Calculated properties

compound, symmetry, case, theory, theoretical band gap [eV], measured
orthorhombic Co2Mg3Y2, Cmmm, +3.6% [100]/[010] shear strain, r2SCAN meta-GGA, 0.0, -
monoclinic C4Ge5Si7, Pm, P = 10 GPa, GFN1-xTB (tight binding), 0.0, -
Pb2MgWO6, Pnma, -, r2SCAN meta-GGA, 2.8, -
monoclinic Mo7V5, C2/m, -, GGA-PBEsol, 0.0, -
CaZnBr4, Cmcm, -, HSE06 hybrid DFT, 4.6, -
monoclinic Co2RhSnY2, C2/m, lattice parameters set to Y2Co2RhGe values, GGA-PBEsol, 0.0, -
rhombohedral La2S2Se, R-3m, -, CAM-B3LYP, 6.1, -
PtZn2, I4/mmm, on the lattice of PtAu2, HSE12+SOC, 0.0, -
rhombohedral Cu8IrMn3Te2, R-3m, -, r2SCAN meta-GGA, 0.0, -
orthorhombic Al6Cu3Ni, Amm2, -, r2SCAN+rVV10, 0.0, -
zircon-type O4PY, -, -, G0W0 with spin-orbit coupling, 9.2, "optical gap = 8.55 eV (powder, 7 K, exciton peak in VUV luminescence excitation spectrum)"
zinc-blende GaN, F-43m, P = 6 GPa, mBJ, 3.0, "GaN (zincblende, F-43m) at ambient pressure: band gap = 3.24 eV (300 K, direct)"
MgAgP, P4/nmm, -, rMS-RPBEl, 0.0, -
hexagonal Al2Fe3Si, P63/mmc, "(10-10) surface, 12.4 Å thick", HISS, 0.0, -
monoclinic Mg3O5Zn2, C2/m, "(010)-plane biaxial strain: +1.5%, cell clamped out of plane", DSH, 5.7, -
zircon-type LuO4V, -, -, GW (G0W0@r2SCAN), 5.1, band gap = 3.76 eV (optical absorption)
zinc-blende CdS, F-43m, -, HSE06+D3, 2.2, "band gap = 2.42 eV (sphalerite, 298 K)"
hexagonal NaO2Y, P63/mmc, -, DD-PBE0+SOC, 6.7, -
orthorhombic As2Ca2Hg, Cmc21, -, HSE06 hybrid DFT, 0.9, -
MoxW1−xO3 (x = 0.875), P21/c, chemically disordered alloy, HSE06 hybrid DFT, 2.8, -
trigonal Hg2Tl7, P-3m1, -, r2SCAN+rVV10, 0.0, -
TlSe-type InKS2, -, "(101) surface, 12.6 Å thick", PBEsol+D3, 2.1, -
triclinic As5O14Sb3, P-1, -, r2SCAN0, 4.4, -
CuInHfSe4, Imma, -, r2SCAN meta-GGA, 0.3, -